We ran hybrid DFT (HSE06) on BaSrPt2Zn3 (space group Cm) (on the lattice of BaSrPt2Al3) and found that its calculated band gap is 0.00 eV. We ran DFT (r2SCAN) on La$_{3}$Zn$_{4}$Si$_{2}$ (space group C2/m, #12) and found that its calculated band gap is 0.00 eV. Experiment gives InP (F-43m) a band gap of 1.34 eV (zinc blende, 300 K). When zinc blende InP (space group F$\bar{4}$3m, #216) is calculated with DD-RSH-CAM with spin-orbit coupling, the calculated band gap is 1.42 eV. We ran DFT (r2SCAN) on Zr$_{6}$C$_{5}$O (space group C2/m, #12) and found that its calculated band gap is 0.00 eV. We ran LAK on monoclinic BaBiO$_{3}$ (space group C2/m, #12) and found that its calculated band gap is 0.65 eV. When SnMo$_{2}$Se$_{5}$ (space group P6$_{3}$mc, #186) is calculated with r2SCAN+rVV10, the calculated band gap is 0.24 eV. We ran hybrid DFT (HSE06) on Zr$_{3}$Ni$_{4}$As$_{4}$ (space group I$\bar{4}$2m, #121) and found that its calculated band gap is 0.86 eV. When Sr$_{2}$TlInBr$_{5}$Cl (space group P1, #1) is calculated with hybrid DFT (HSE06), the calculated band gap is 4.38 eV. When tetragonal SrC$_{2}$ is calculated with PBE0, the calculated band gap is 3.71 eV. When PdPtCuGa (space group F$\bar{4}$3m, #216) is calculated with DFT (r2SCAN), the calculated band gap is 0.00 eV. As measured, LaVO4 (P21/c) has an optical gap of 3.4 eV (roughly, from a Tauc plot that assumes an indirect gap, at room temperature, by diffuse reflectance, on a polycrystal). We ran DD-RSH-CAM with spin-orbit coupling on tetragonal LaVO$_{4}$ (space group I4$_{1}$/amd, #141) and found that its calculated band gap is 6.25 eV. Experiment gives ZnGeAs2 (I-42d) a band gap of 1.15 eV (chalcopyrite, 300 K). We ran HISS on chalcopyrite ZnGeAs$_{2}$ (space group I$\bar{4}$2d, #122) and found that its calculated band gap is 1.41 eV.